At the HSE06+D3 level, InS (space group R-3m, #166) shows a mean atomic volume of 27.1 A^3/atom. Experiment gives InS (Pnnm) a volume of 23.29 Å³/atom (diffraction). According to vdW-DF2, InB4N3As2 (space group R3m, #160) has a mean atomic volume of 11.9 A^3/atom. At the r2SCAN+U+rVV10 level, GeTaMoO6 (space group P4_2nm, #102) shows a mean atomic volume of 11.0 A^3/atom. At the r2SCAN meta-GGA level, Sr6CuAg3 (space group P2_1/m, #11) shows a mean atomic volume of 36.6 A^3/atom.